Computed values

Formula, Space group, System, Method, Atomic volume [Å3/atom], observed
Ca₂GeAs₂, No. 14, -, DFT (r2SCAN), 24.4, -
Sr2LaIr9, R-3m, -, DFT (r2SCAN), 18.6, -
K₂Sn(SH)₆, No. 148, -, r2SCAN+rVV10, 18.9, -
Pt3Sb2S2, I213, -, DFT (r2SCAN), 20.6, -
Cs₂DyLuSe₂S₂, No. 6, -, r2SCAN+rVV10, 29.5, -
TaFeRh2, P4/mmm, -, DFT (r2SCAN), 14.2, -
Ga₂STe₂, No. 12, -, r2SCAN+D3(BJ), 30.2, -
magnesium zinc oxide Mg₂ZnO₃, No. 164, -, DFT (LDA), 9.3, -
Ce₂N₂Se, No. 164, "(0001) biaxial strain, ε = -2%", PET-OMat-S (machine-learned potential), 18.3, -
Na₅CmO₄, No. 71, -, DFT (r2SCAN), 14.9, -
Cu2Zn0.25Fe0.75GeS4, I-42m, random alloy, DFT (r2SCAN), 18.4, -
HgPbSSe, No. 10, at 4.5 GPa, DFT (r2SCAN), 23.6, -
GaReI6, P-1, -, r2SCAN+rVV10, 40.2, -
Pb₄Cu₂Se₃S₂, No. 12, -, DFT (r2SCAN), 25.4, -
Ti-Ir-Ni compound TiIr₂Ni, No. 119, -, SevenNet-0 (machine-learned potential), 13.6, -
Al₄N₃As, No. 8, -, r2SCAN+SOC, 13.0, -
indium metal (In), No. 225, ISPIN = 1, DFT (r2SCAN), 26.2, In (I4/mmm): volume = 26.02 Å³/atom (diffraction)
Hf8RhPd3, P4/mmm, -, DFT (r2SCAN), 19.1, -
Ag₂GeTe₃, No. 36, "(100) biaxial strain, ε = -1.5%", hybrid DFT (HSE06), 31.0, -
Mg₄MnCd₃S₄Te₄, No. 8, +4.5% [010] uniaxial strain, MACE-MPA-0+D3(BJ) (machine-learned potential), 28.5, -
thorium uranium oxide ThU₈O₁₈, No. 2, -, r2SCAN+U, 13.8, -
V5Ru, Cmmm, -, PET-OMAD-S (machine-learned potential), 12.9, -
Po3SeS5, P1, -, PET-MAD-S 1.6+D3(BJ) (machine-learned potential), 27.3, -
potassium aurate(III) (KAuO₂), No. 14, -, DFT (r2SCAN), 16.1, KAuO2 (Pmmm): volume = 15.75 Å³/atom (diffraction)